DFT results

| Compound | Symmetry | System | Method | Remark | Result | experiment |
|---|---|---|---|---|---|---|
| orthorhombic C7H14Cl2O3 | Pmn21 | - | r2SCAN with spin–orbit coupling | - | bandgap (r2SCAN, SOC included) 5.10 eV | - |
| amorphous Ta43Hf32Y25 oxide | - | - | r2SCAN+rVV10 | a learned potential made the glass | density ρ 7.909 g/cm^3; Young's modulus of elasticity 108.302 GPa; mean coordination of the cations 6.186; average bond distance 2.107 Å; formation energy per atom -3.455 eV/atom | - |
| orthorhombic TlCeCuSe3 | Cmcm | - | r2SCAN with spin–orbit coupling | - | valence-band spin splitting 0.00 meV; linear-in-k valence-band spin-splitting parameter 0.00 eV Å; CB spin splitting 0.00 meV; spin-splitting coefficient α for conduction electrons 0.00 eV Å | - |
| CaRhNi | Imma | - | PBEsol | - | polycrystalline longitudinal sound velocity 5.344 km/s; transverse wave speed c_T in a polycrystalline solid 2.850 km/s; Debye characteristic temperature from elastic data 376.8 K | - |
| YCu | Pm-3m | - | PBEsol | - | maximum zone-centre vibrational frequency of the computational cell 166.3 cm^-1; isotropic Poisson ratio (VRH) 0.289; polycrystalline longitudinal sound velocity 4.521 km/s; transverse wave speed c_T in a polycrystalline solid 2.464 km/s; Debye characteristic temperature from elastic data 301.1 K | Poisson's ratio 0.3 (from measured elastic constants); YCu (Pnma): Debye temperature 260 K (calorimetric, calorimetry 2-80 K) |
| monoclinic ZrZnGa | C2/m | fixed ZrAuGa cell | BEEF-vdW | - | density of states within about 0.2 eV of the Fermi energy 0.402 states/eV per atom | - |
| triclinic LiPrW2O8 | P-1 | - | r2SCAN | - | 5d orbital population per Pr atom (occupied states) 1.1; centre of gravity of the occupied Pr 5d states with respect to the top of the valence band -2.78 eV; 5d orbital population per W atom (occupied states) 3.1; centre of gravity of the occupied W 5d states with respect to the top of the valence band -3.78 eV; 2p orbital population per O atom (occupied states) 4.8; centre of gravity of the occupied O 2p states with respect to the top of the valence band -2.02 eV | - |
| trigonal LiMgAlH6 | P321 | - | r2SCAN | - | frequency of the most intense IR-active phonon 736 cm^-1; band strength A of the most intense IR absorption 2998 km/mol; total IR intensity 16306 km/mol; highest LO frequency of the IR-active modes 1708 cm^-1 | - |
| RhSiSb | P21 | - | r2SCAN+rVV10 | - | magnetic moment 0.00 μ_B/atom | - |
| tetragonal ZrSiO4 | I41/amd | free holes | r2SCAN with spin–orbit coupling | - | thermoelectric power at 300 K and a carrier density of 1e+18 cm⁻³ 640 μV/K; thermoelectric power at 300 K and a carrier density of 1e+19 cm⁻³ 442 μV/K; thermoelectric power at 300 K and a carrier density of 1e+20 cm⁻³ 248 μV/K; thermoelectric power at 300 K and a carrier density of 1e+21 cm⁻³ 95 μV/K | - |
| hexagonal NaGaSnP2 | P63mc | (0001) slab | r2SCAN | - | surface energy γ 0.55 J/m^2 | - |
| hexagonal Ti3GeN2 | P63/mmc | - | PBEsol | - | heat of formation -1.53 eV/atom | - |
| rhombohedral Sr3YRhO6 | R-3c | Y 3d5/2 level | HSE06 | - | E_B measured from E_VBM 153.76 eV | - |
| tetragonal Sc2Mg2Ni | I4/mmm | - | r2SCAN | - | maximum ρλ over the transport axes 32.5 ×10⁻¹⁶ Ω m² | - |
| rhombohedral Sr2Ca(AsO4)2 | R-3m | conduction electrons | r2SCAN with spin–orbit coupling | - | thermoelectric power at 300 K and a carrier density of 1e+18 cm⁻³ -385 μV/K; thermoelectric power at 300 K and a carrier density of 1e+19 cm⁻³ -196 μV/K; thermoelectric power at 300 K and a carrier density of 1e+20 cm⁻³ -60 μV/K | - |
| orthorhombic Zr3ZnN | Cmcm | - | r2SCAN | - | bulk modulus B 141 GPa | - |
| amorphous HfO2–Al2O3–La2O3 (94.7 mol% HfO2, 2.6 mol% Al2O3, 2.6 mol% La2O3) | - | - | r2SCAN+rVV10 | a learned potential made the glass | density ρ 9.04 g/cm^3 | - |
| orthorhombic SrCa2Ge | Cmcm | - | r2SCAN | - | calculated band gap 0.00 eV | - |
| cubic GdAuPb | F-43m | - | r2SCAN | - | 6s orbital population per Pb atom (occupied states) 1.6; lead 6s band centre (filled states only, Fermi level at zero) -9.02 eV; 6p orbital population per Pb atom (occupied states) 3.0; lead 6p band centre (filled states only, Fermi level at zero) -2.48 eV | - |
| quaternary Heusler MnCoNiSn | F-43m | - | r2SCAN | - | elastic stiffness C11 217 GPa; elastic stiffness C12 123 GPa; elastic stiffness C44 110 GPa | - |
| rhombohedral MgAu3Zn3 | R-3 | - | r2SCAN | - | maximum ρλ over the transport axes 16.7 ×10⁻¹⁶ Ω m² | - |
| Mn5Cr3O16 | Cm | - | HSE06 | - | calculated band gap 1.96 eV | - |
| alpha-quartz-type FePO4 | P3121 | - | r2SCAN+U | - | separation of the two highest valence bands in the VBM spin channel 0.05 eV | - |
| tetragonal Sr5Ga | P4/mmm | - | AM05 | - | calculated band gap 0.00 eV | - |